Computed values

r²SCAN run on Y2FeIr4P3 (P-4m2) finished: G = 88.9 GPa, Young's modulus of elasticity = 233 GPa, Poisson's coefficient ν = 0.31, ρ_calc = 11.3 g/cm3, K = 203 GPa, A^U = 0.06
r²SCAN run on Sc5CoCu4 (P4/mmm) finished: G = 46.2 GPa, Young's modulus of elasticity = 119 GPa, Poisson's coefficient ν = 0.29, ρ_calc = 5.35 g/cm3, K = 96.0 GPa, A^U = 0.09
r²SCAN run on Mg2Rh3In (P4/mmm) finished: G = 74.0 GPa, Young's modulus of elasticity = 189 GPa, Poisson's coefficient ν = 0.28, ρ_calc = 8.52 g/cm3, K = 141 GPa, A^U = 0.20
r2SCAN+U run on perovskite RbUO₃ finished: G = 75 GPa
r2SCAN+rVV10 run on ZnI2 (P1) finished: G = 10 GPa, Young's modulus of elasticity = 24 GPa
r²SCAN run on TiAu₂Zn (Fm3̄m) finished: G = 27.9 GPa, Young's modulus of elasticity = 79.0 GPa, Poisson's coefficient ν = 0.41, ρ_calc = 13 g/cm3, K = 152 GPa, A^U = 13
r²SCAN run on CuNiTe₂ (P3̄m1) finished: G = 28.1 GPa, Young's modulus of elasticity = 76.5 GPa
r²SCAN run on NdCo₂Si₂ (I4/mmm) finished: G = 97.9 GPa, Young's modulus of elasticity = 238 GPa, Poisson's coefficient ν = 0.22, ρ_calc = 6.91 g/cm3, K = 139 GPa, A^U = 0.58
r²SCAN run on Hf₄PdCu (P4/mmm) finished: G = 51 GPa, Young's modulus of elasticity = 136 GPa
r2SCAN+rVV10 run on LiGeTe2 (P2/m) finished: G = 16 GPa, Young's modulus of elasticity = 41 GPa
r²SCAN run on Ba₄Pt₄CdZn₂In (P222) finished: G = 13 GPa, Young's modulus of elasticity = 35 GPa
r²SCAN run on ScAuGa₂ (P4/mmm) finished: G = 49.1 GPa, Young's modulus of elasticity = 127 GPa, Poisson's coefficient ν = 0.29, ρ_calc = 9.14 g/cm3, K = 103 GPa, A^U = 0.07
r²SCAN run on Yb2O3 (Ia-3) finished: G = 69.0 GPa, Young's modulus of elasticity = 180 GPa, Poisson's coefficient ν = 0.31, ρ_calc = 9.29 g/cm3, K = 156 GPa, A^U = 0.08; vs expt.: shear modulus 72.89 GPa (Mn2O3 type, polycrystal, 298 K, resonance), Young's modulus 190 GPa (ceramic), Poisson's ratio 0.284 (293 K), density 9170 kg/m³, bulk modulus 155 GPa (polycrystal, compiled measured moduli)
r²SCAN run on TiFe₄Sn (F4̄3m) finished: G = 82.5 GPa, Young's modulus of elasticity = 208 GPa, Poisson's coefficient ν = 0.26, ρ_calc = 7.81 g/cm3, K = 143 GPa, A^U = 0.18
r²SCAN run on CuHg₂Se₃ (Imm2) finished: G = 14 GPa, Young's modulus of elasticity = 39 GPa
GGA-PBEsol run on beta-CoGa finished: G = 80 GPa, Young's modulus of elasticity = 213 GPa
r²SCAN run on ScTiGa₆ (P4/mmm) finished: G = 32.0 GPa, Young's modulus of elasticity = 86.3 GPa, Poisson's coefficient ν = 0.35, ρ_calc = 6.59 g/cm3, K = 94.3 GPa, A^U = 0.31
r²SCAN run on Sc₃Rh₄Al (R3̄m) finished: G = 74 GPa, Young's modulus of elasticity = 193 GPa
r²SCAN run on LiFe₄N₄ (P2₁/m) finished: G = 50 GPa, Young's modulus of elasticity = 132 GPa
r2SCAN+rVV10 run on LiPb4GdTh6Cl36 (P-3) finished: G = 8 GPa, Young's modulus of elasticity = 21 GPa
r2SCAN+rVV10 run on ScGaO₃ (Pnma) finished: G = 70 GPa, Young's modulus of elasticity = 184 GPa
r²SCAN run on Ti3Pd3Ge2Si (P-62m) finished: G = 76.5 GPa, Young's modulus of elasticity = 199 GPa, Poisson's coefficient ν = 0.30, ρ_calc = 7.71 g/cm3, K = 168 GPa, A^U = 0.25
GGA-PBEsol run on TaMn (Pm3̄m) finished: G = 117 GPa, Young's modulus of elasticity = 306 GPa
r2SCAN+rVV10 run on C₁₄H₁₂S₆ (C2/c) finished: G = 6.2 GPa, Young's modulus of elasticity = 16.0 GPa, Poisson's coefficient ν = 0.29, ρ_calc = 1.64 g/cm3, K = 11.6 GPa, A^U = 4.2
r²SCAN run on LaMnNi2 (R-3m) finished: G = 32.8 GPa, Young's modulus of elasticity = 86.8 GPa, Poisson's coefficient ν = 0.32, ρ_calc = 7.01 g/cm3, K = 82.2 GPa, A^U = 0.99
r2SCAN+rVV10 run on AsP3 (Cm) finished: G = 22.7 GPa, Young's modulus of elasticity = 55.9 GPa, Poisson's coefficient ν = 0.23, ρ_calc = 3.37 g/cm3, K = 26.0 GPa, A^U = 6.5
GGA-PBEsol run on Cs₃Sc₈Th₃Se₁₆ (P3m1) finished: G = 25 GPa, Young's modulus of elasticity = 64 GPa
r²SCAN run on beta-K2SO4-type thallium(I) selenate finished: G = 7.3 GPa, Young's modulus of elasticity = 19.9 GPa, Poisson's coefficient ν = 0.36, ρ_calc = 6.92 g/cm3, K = 23.6 GPa, A^U = 0.57; vs expt.: density 6.875 g/cm³ (orthorhombic, 298 K)
GGA-PBEsol run on MnIrP₈ (P1̄) finished: G = 112 GPa, Young's modulus of elasticity = 273 GPa
r²SCAN run on cerussite (lead carbonate) (Pnma) finished: G = 22.9 GPa, Young's modulus of elasticity = 61.5 GPa, Poisson's coefficient ν = 0.34, ρ_calc = 6.58 g/cm3, K = 61.2 GPa, A^U = 0.56; vs expt.: density 6.6 g/cm³ (cerussite, specific gravity), bulk modulus 63 GPa (powder, high-pressure X-ray diffraction)
r2SCAN+rVV10 run on WMoTeSe₂S (P3m1) finished: G = 35.4 GPa, Young's modulus of elasticity = 86.3 GPa, Poisson's coefficient ν = 0.22, ρ_calc = 7.83 g/cm3, K = 39.8 GPa, A^U = 3.8
r²SCAN run on Ca₃TaN₃ (Cmcm) finished: G = 49.1 GPa, Young's modulus of elasticity = 124 GPa, Poisson's coefficient ν = 0.26, ρ_calc = 4.77 g/cm3, K = 86.3 GPa, A^U = 0.46